First-principles data

DFT-r2SCAN gives TmNiBi (F-43m) (remark: 4f levels left out) a calculated least direct gap of 0.69 eV, a calculated band gap with spin-orbit coupling of 0.21 eV and a calculated least direct gap with spin-orbit coupling of 0.67 eV. DD-RSH-CAM gives the In_Sn defect in orthorhombic Ba-Sn compound Ba₂Sn (Pnma) a transition level above valence band (0/-1) of 0.19 eV and a transition level below conduction band (0/-1) of 0.05 eV. rev-vdW-DF2 predicts that tetradymite-type Bi₂Te₂Se (R3̄m) has a lowest optical phonon at the zone centre (negative if imaginary) of 38.83 cm⁻¹. r2SCAN+U gives trigonal silver cobalt scandium fluoride AgCoScF₆ (P3̄1c) a net magnetic moment of 0.33 μB/atom. DFT-r2SCAN gives orthorhombic La-Ag-In compound LaAg₆In₆ (Immm) a unscreened plasma energy of free electrons of 4.93 eV, a least unscreened plasma energy over polarisations of 4.58 eV, a lowest plasmon of 10.19 eV, a plasmonic quality −ε1/ε2 at 633 nm of 0.66, a sunlight absorbed by an opaque piece of 31 % and a daylight through a 10 nm film of 20 %. DFT-r2SCAN gives CuHf2S4 (Fd-3m) a unscreened plasma energy of free electrons of 3.37 eV, a lowest plasmon of 1.13 eV, a width of clear window above plasmon of 0.00 eV, a sunlight absorbed by an opaque piece of 66 %, a daylight through a 10 nm film of 41 % and a mean interband ε2 from 800 to 2500 nm of 2.0. r2SCAN+rVV10 with HSE06 band edges gives I4/mmm Bi2O2Te(101) on Fd-3m Si(111) a valence offset (film less substrate) of -0.485 eV and a conduction offset (film less substrate) of -1.40 eV. DFT-HSE06 gives triclinic Mn-Fe-Au-Pd compound MnFeAu₄Pd₃ (P1̄) (P-1 order with 67% unlike pairs) a net magnetic moment of 0.94 μB/atom. DFT-r2SCAN predicts that Ta6NbPt (Amm2) has an elastic constant (C44) of 51.8 GPa, an elastic constant (C55) of 54.6 GPa and an elastic constant (C66) of 61.4 GPa. DFT-HSE06 gives a nearest-neighbor Hf_In–Oᵢ pair in cubic In₂O₃ a binding energy (positive if they attract) (Fermi level at the host's own trapped hole's level) of -0.63 eV, a binding energy (positive if they attract) (Fermi level at mid-gap) of 0.64 eV, a binding energy (positive if they attract) (Fermi level at the conduction band's bottom) of 1.43 eV and a binding energy (positive if they attract) (between neutral defects) of 0.85 eV. DFT-PBEsol gives tetragonal lead gallium niobium oxide Pb₂GaNbO₆ (I4/m) a lowest optical phonon at the zone centre (negative if imaginary) of -50.96 cm⁻¹, a mean electronic relative permittivity of 6.962, a long-wavelength refractive index (mean over directions) of 2.639 and a birefringence (extraordinary less ordinary index) of 0.008. r2SCANh gives rock-salt RbBr (Fm-3m) a formation energy of -2.02 eV/atom. In experiments on it, the formation enthalpy is -389.2 kJ/mol (298 K, thermochemical table). DFT (LDA) gives tetragonal Rh-Sn compound RhSn₂ (I4/mcm) a density of states within about 0.4 eV of the Fermi level of 0.390 states/eV per atom. DFT-PBEsol gives hexagonal hafnium zirconium platinum antimonide Hf₃Zr₃PtSb₂ (P6̄2m) a volume of 21.0 Å³/atom. r2SCAN with HSE06 band edges predicts that the N_O defect in cubic SnTe₃O₈ (Ia3̄) (site 16c at 0.17 0.17 0.17) has an emission width at 300 K (electron capture at charge 0) of 0.68 eV. M08-HX predicts that Sc2S3 (C2/m) has a calculated smallest direct gap of 4.922 eV. Experiment gives Sc2S3 (Fddd) a band gap of 2.78 eV. DFT-r2SCAN gives rhombohedral zirconium nitride Zr₃N₂ (R3̄m) (+2.4% uniaxial strain along [1-100]) a lowest optical phonon at the zone centre (negative if imaginary) of 98.28 cm⁻¹. DFT-r2SCAN gives tetragonal scandium cobalt tin germanide ScCo₄Sn₄Ge₂ (I4̄2m) a Curie temperature of 36 K, a mean field temperature of 46 K, a Curie Weiss temperature of 46 K and a magnon bandwidth of 117 meV. r2SCAN + spin-orbit coupling gives mobile electrons in monoclinic calcium hafnium tin oxide Ca₂HfSnO₆ (P2₁/c) a highest power factor over relaxation time (300 K) of 11 ×10¹⁰ W/(m K² s), a highest power factor over relaxation time (600 K) of 32 ×10¹⁰ W/(m K² s) and a highest power factor over relaxation time (900 K) of 55 ×10¹⁰ W/(m K² s). DFT-r2SCAN gives CaNi4In6 (I-42m) (remark: metallic, and in good metals electrons carry most of the heat) a bulk over shear modulus of 1.90, a longitudinal sound speed of 4.51 km/s, a transverse sound speed of 2.51 km/s, a mean sound speed of 2.79 km/s, a Debye temperature of 310 K and a minimum lattice thermal conductivity of 0.74 W/(m K). r2SCAN+rVV10 predicts that Cs4HgP2S8 (P-1) has an electron density of states mass of 2.4 m_e, an effective density of conduction states at 300 K of 9.1e+19 per cm³, a distance to the next conduction band of 0.02 eV, a hole mass of 2.7 m_e, a hole density of states mass of 4.0 m_e and an effective density of valence states at 300 K of 2e+20 per cm³. DFT-r2SCAN gives tetragonal Ti-V compound TiV₈ (I4/mmm) a states at the Fermi level of 1.11 per eV per atom. PET-OMAD-S (machine-learned potential) gives monoclinic TaNbAsN (Pc) a volume of 15.9 Å³/atom. r2SCAN+U predicts that triclinic CdCr₂(P₂O₇)₂ (P1̄) has a magnetisation of 0.29 T.